Y2IrO6 in P42/mnm / DFT-r2SCAN / number of electrons in occupied 4d states per Y atom: 1.1 / occupied Y 4d band center relative to the valence band maximum: -3.30 eV / number of electrons in occupied 5d states per Ir atom: 6.0 / occupied Ir 5d band center relative to the valence band maximum: -5.08 eV / number of electrons in occupied 2p states per O atom: 4.9 / occupied O 2p band center relative to the valence band maximum: -2.84 eV
CuSiSr₂ in No. 160, K substitutional on Sr (K_Sr) (site 2 of 2), 1 of 26 replaced / PET-OMAD-S (machine-learned potential) / substitution energy E_sub: 0.46 eV
CsNa2SbS4 in I-42m / r²SCAN+rVV10 / E_form: -1.00 eV atom⁻¹
O₆TaV₃ in No. 146 / r²SCAN+U / shear modulus: 91 GPa / elastic modulus (E): 236 GPa
K₂CaCr₂O₈·2H₂O in No. 2 / DFT-r2SCAN / energy above hull (E_hull): 0.0 meV/atom / E_coh per atom: 4.48 eV atom⁻¹ / theoretical density: 2.53 g/cc
Au₆CaIn in No. 38 / DFT-r2SCAN / nearest-neighbour Au–Au distance: 2.87 Å / nearest-neighbour Au–In distance: 2.90 Å / nearest-neighbour Ca–Au distance: 2.92 Å
Ba₂OTe(001) with a LuIr₂(100) overlayer / r²SCAN+rVV10 (remark: this method failed a lab check: work of separation) / work of separation (WoS): 1.60 J/m2
Mg₄O₅Zn in No. 12 / DFT-HSE06 / computed Eg: 5.40 eV
CoSb2-type IrN₂, (010) plane strained biaxially by -2.4% / DFT-HSE06 / lowest Γ-point phonon frequency excluding acoustic modes (imaginary reported as negative): 190.4 cm^-1
CaGa₂O₄ in No. 33 / DFT-r2SCAN / single-crystal elastic constant C44: 29.1 GPa / single-crystal elastic constant C55: 52.1 GPa / single-crystal elastic constant C66: 36.2 GPa
AlO₃Y in No. 63 / DFT-HSE06 / ion-clamped dielectric constant: 3.17 / refractive index: 1.78 / optical anisotropy Δn: 0.002 / below-bandgap Fresnel reflectance: 0.079 / electronic dipole polarizability: 6.42 Å³ per formula unit; vs measured: AlO3Y (Pnma): refractive index 1.95, size of the birefringence 0.017 (single crystal, at 589 nm); AlO3Y (orthorhombic distorted perovskite (Pbnm), Pnma): electronic permittivity 3.625 (single crystal, along b, 300 K, spectroscopic ellipsometry)
marcasite-type RuTe2 in Pnnm, (110) surface, ending in Te over Te and 2 Ru, from the bulk band edges / DFT-HSE06 / surface ionization energy: 5.06 eV
paradamite (AsHO₅Zn₂) / DFT-r2SCAN / EFG tensor eigenvalue Vzz for H: 3.83 ×10²¹ V/m² / EFG asymmetry (H): 0.03 / size of the H NMR quadrupolar coupling CQ: 0.265 MHz / highest NQR transition frequency for H: 0.200 MHz / EFG tensor eigenvalue Vzz for As: -2.61 ×10²¹ V/m² / EFG asymmetry (As): 0.63
Sn₂Te₅ in No. 12 / HLE17 / mh* (harmonic average over directions): 0.172 m₀
Zn(SH)2 in Fdd2 / DFT-HSE06 / computed Eg: 4.28 eV
TiO₂(112) (I4₁/amd) with a CaTiO₃(010) overlayer / r²SCAN+rVV10 / work of separation (WoS): 1.65 J/m2 / shortest interfacial contact distance: 1.86 Å / interface dipole (ID): -0.997 eV